Computed values

r2SCAN+U predicts that CoO4Ru in I4_1md, No. 109 has an energy above hull of 37 meV/atom and a density of 6.49 g/cm³.
r2SCAN gives CaIrLaNi in Amm2, No. 38 an elastic constant (C44) of 32.1 GPa, an elastic constant (C55) of 31.5 GPa and an elastic constant (C66) of 19.9 GPa.
r2SCAN gives CaPt2B in P6222 a resistivity times mean free path along worst axis of 27.2 ×10⁻¹⁶ Ω m².
r2SCAN+rVV10 gives Ca2Cl6Mg in C2/m, No. 12 an electron mass within layers of 0.93 m_e, an electron density of states mass of 1.9 m_e, an effective density of conduction states at 300 K of 6.7e+19 per cm³, a distance to the next conduction band of 0.17 eV, a hole mass of 1.7 m_e and a hole mass within layers of 4.1 m_e.
r2SCAN+U predicts that F4MnZn in Pnc2, No. 30 has an electron density of states mass of 0.49 m_e, an effective density of conduction states at 300 K of 8.6e+18 per cm³, a distance to the next conduction band of its spin of 2.48 eV, a hole mass of 14 m_e, a hole density of states mass of 16 m_e and an effective density of valence states at 300 K of 1.6e+21 per cm³.
r2SCAN gives CaNi4O6 in Cmcm, No. 63 a magnetic moment of 0.00 μB per atom.
r2SCAN gives Ag2CuTe2S6 in C2/m a states at the Fermi level of 0.29 per eV per atom.
r2SCAN+rVV10 predicts that Bi2Sr9Te6 in Cmcm, No. 63 has a density of 4.93 g/cm³, an energy above competing phases of 66 meV/atom and a cohesive energy of 3.91 eV/atom.
r2SCAN gives FeRhSn4 in I422 an electrons per atom (filled shells, Sn 5p) of 2.5 and a band centre from the Fermi level (filled shells, Sn 5p) of -3.88 eV.
r2SCAN gives Y3Au2In3 in P-62m a mean Bader basin volume (Y) of 16.1 Å³, a mean Bader basin volume (Au) of 29.1 Å³ and a mean Bader basin volume (In) of 29.2 Å³.
r2SCAN+rVV10 predicts that the hexagonal BN(0001)/tetragonal Ba2OTe(001) interface has a work of separation of 0.31 J/m², a shortest distance across of 3.51 Å and an interface dipole of -0.40 eV.
r2SCAN gives Co2C in Pnnm (+1.6% uniaxial strain along [001]) a lattice constant a of 4.297 Å, a lattice constant b of 4.308 Å, a lattice constant c of 2.906 Å, a density of 8.018 g/cm³, a mean distance to the nearest neighbour of 1.878 Å and a shortest distance from C to its first shell of neighbours of 1.878 Å. In experiments on Co2C (Pnnm), a = 4.465 Å (powder, on the paper's own axes). In experiments on unstrained Co2C (Pnnm), the density is 7.67 g/cm³ (X-ray density).
r2SCAN gives AuGa4Pt3Sr2 in P-4m2, No. 115 (+2% biaxial strain in the (001) plane) a lattice constant a of 4.569 Å, a lattice constant c of 9.790 Å, a density of 10.05 g/cm³, a mean distance to the nearest neighbour of 2.696 Å, a shortest distance from Pt to its first shell of neighbours of 2.494 Å and a longest distance from Pt to its first shell of neighbours of 2.590 Å.
r2SCAN+U predicts that B12Na2Ni2O21 in C2/c, No. 15 has an energy above hull of 0.0 meV/atom and a density of 2.88 g/cm³.
HSE06 gives Ga incorporated on the Si sublattice neighboring interstitial F in zinc-blende GeSi in F-43m, No. 216 (an ordered alloy) (remark: Ga_Si–F_i(0) can rearrange into a lower defect; Ga_Si–F_i can rearrange into a lower defect) a net spin moment (charge 0) of 0 μB.
r2SCAN with spin–orbit coupling gives AsBaMgPSr in Cmc2_1, No. 36 a undoped Seebeck coefficient (a, 600 K) of -537 μV/K, a undoped Seebeck coefficient (a, 900 K) of -404 μV/K, a undoped Seebeck coefficient (b, 600 K) of -348 μV/K, a undoped Seebeck coefficient (b, 900 K) of -249 μV/K and a undoped Seebeck coefficient (c, 900 K) of -36 μV/K.